Computed values

Task: estimate the r2SCAN+U result for BaCr(PO₄)₂ in #12 (remark: may be too low, without LO-TO splitting).
Answer: highest phonon frequency 1157 cm-1

Task: estimate the r2SCAN+rVV10 result for Ba₄SnSb₄ in #137.
Answer: volume 41 Å³/atom

Task: estimate the r2SCAN and r2SCAN+rVV10 result for Cs2PSe5 in P-1.
Answer: highest polar longitudinal frequency 483 cm-1

Experiment gives unstrained Rh (Fm-3m) a band gap of 0 eV (a metal, no gap).
Q: What does HSE06 give for metallic rhodium in #225 (+2.4% strain along [111], no Poisson relaxation)?
A: The computed band gap is 0.0 eV.

Q: What does r2SCAN+SOC give for Ti₆NbZn in #123?
A: The orbital moments (spins along c, Nb) is -0.007 μB.

Q: What does r²SCAN give for NbPd₂ in #71?
A: The mean on site force constant (Nb) is 155 N/m and the mean on site force constant (Pd) is 144 N/m.

Q: What does r2SCAN+rVV10 give for Ba₃AlP₃ in #14?
A: The mean Bader charge (Ba) is 1.33 e, the mean Bader charge (Al) is 2.05 e and the mean Bader charge (P) is -2.02 e.

Q: What does r2SCAN+rVV10 give for SrInPuBr₆ in #163?
A: The formation energy is -1.8 eV/atom.

Task: estimate the r2SCAN shifted to the HSE06 gap result for TlLa₅S₈ in #82.
Answer: computed onset above band gap 0.54 eV, onset of direct absorption at 10 per μm 3.33 eV, direct absorption at 589 nm 0.00 per μm and efficiency of an ideal solar cell 0.5 μm thick by direct absorption 7.8 %

Q: What does HSE06+SOC give for valence-band holes in RbPt₂S₃ in #166?
A: The Seebeck coefficient at 900 K (doping 1e+18 per cm³) is 793 μV/K, the Seebeck coefficient at 900 K (doping 1e+19 per cm³) is 595 μV/K, the Seebeck coefficient at 900 K (doping 1e+20 per cm³) is 397 μV/K and the Seebeck coefficient at 900 K (doping 1e+21 per cm³) is 201 μV/K.

Q: What does PBEsol+D3(BJ) give for C2H4S2 in Pna21 (+0.75% shear strain between [010] and [100]) (remark: doubtful: the cell may not be fully relaxed)?
A: The mean electron effective mass is 2.39 m_e.

Q: What does r2SCAN+rVV10 give for La₃YSe₄ in #65?
A: The mean Bader basin volume (La) is 23.4 Å³, the mean Bader basin volume (Y) is 16.5 Å³ and the mean Bader basin volume (Se) is 32.3 Å³.

Task: estimate the r2SCAN+rVV10 result for C16H14F3NO3 in P-1.
Answer: mean Bader charge (C) 0.30 e, mean Bader charge (H) 0.06 e, mean Bader charge (O) -1.03 e, mean Bader charge (N) -0.54 e and mean Bader charge (F) -0.67 e

Q: What does optB88-vdW give for TaRh₂ in #63?
A: The density of states within about 0.2 eV of the Fermi level is 0.680 states/eV per atom.

Q: What does r²SCAN give for Ba2Pt6InAs in R-3m?
A: The states at the Fermi level per eV per atom of its element (Ba 5d) is 0.23, the states at the Fermi level per eV per atom of its element (Pt 5d) is 0.48, the states at the Fermi level per eV per atom of its element (In 5s) is 0.026, the states at the Fermi level per eV per atom of its element (In 5p) is 0.22, the states at the Fermi level per eV per atom of its element (As 4s) is 0.022 and the states at the Fermi level per eV per atom of its element (As 4p) is 0.48.

Task: estimate the r²SCAN result for Ca₃AlP₃ in #62 (at T = 600 K).
Answer: lattice thermal conductivity (a) 1.2 W/(m K), lattice thermal conductivity (b) 2.6 W/(m K) and lattice thermal conductivity (c) 1.3 W/(m K)

Q: What does r²SCAN give for Ag₂HgSnS₃Se in #8 (ε_[010] = +1%, uniaxial)?
A: The lowest optical phonon at the zone centre (negative if imaginary) is 19.26 cm⁻¹.

Q: What does HSE06 give for Ba₂SrMoO₆(111̄) in #12 (O termination above 2 Ba, from the bulk band edges)?
A: The surface ionization energy is 5.0 eV.

Q: What does HSE06 give for a Teᵢ center in zincblende zinc telluride?
A: The zero phonon line (electron capture at charge +1) is 1.97 eV, the relaxation energy (electron capture at charge +1) is 0.18 eV, the mean phonon energy (electron capture at charge +1) is 20 meV, the lower bound on the Huang Rhys factor (electron capture at charge +1) is 8.9, the classical barrier to nonradiative capture (electron capture at charge +1) is 4.57 eV and the emission peak if radiative (electron capture at charge +1) is 1.79 eV.

Task: estimate the HSE06 result for ZnAlPS in #31 (temperature: 300).
Answer: lattice thermal conductivity along c at 300 K by the Boltzmann equation in HSE06 18.01 W/(m K)

Task: estimate the r²SCAN result for Sc₃Zr₃IrTe₂ in #189.
Answer: field gradient Vzz (Sc) -2.62 ×10²¹ V/m², field gradient's asymmetry (Sc) 0.47, quadrupole coupling size (Sc) 14.0 MHz, highest NQR line (Sc) 2.92 MHz, field gradient Vzz (Zr) 5.12 ×10²¹ V/m² and field gradient's asymmetry (Zr) 0.95

Task: estimate the r2SCAN+rVV10 result for a v_F× center in ZrVO₄F in #12 (periodic cell with 28 atoms).
Answer: net spin moment of the cell 1 μB and largest spin moment on one atom 0.321 μB

Q: What does HSE06+SOC give for valence-band holes in Rb₃IO₅ in #63 (remark: The holes are so heavy that they may hop rather than move in bands, which the calculation assumes)?
A: The Seebeck coefficient at 900 K (doping 1e+18 per cm³) is 840 μV/K, the Seebeck coefficient at 900 K (doping 1e+19 per cm³) is 642 μV/K, the Seebeck coefficient at 900 K (doping 1e+20 per cm³) is 444 μV/K and the Seebeck coefficient at 900 K (doping 1e+21 per cm³) is 244 μV/K.

Q: What does r2SCAN+SOC give for C₁₁H₁₈Cl₂N₄OPdS in #2?
A: The r2SCAN gap with the coupling is 3.44 eV.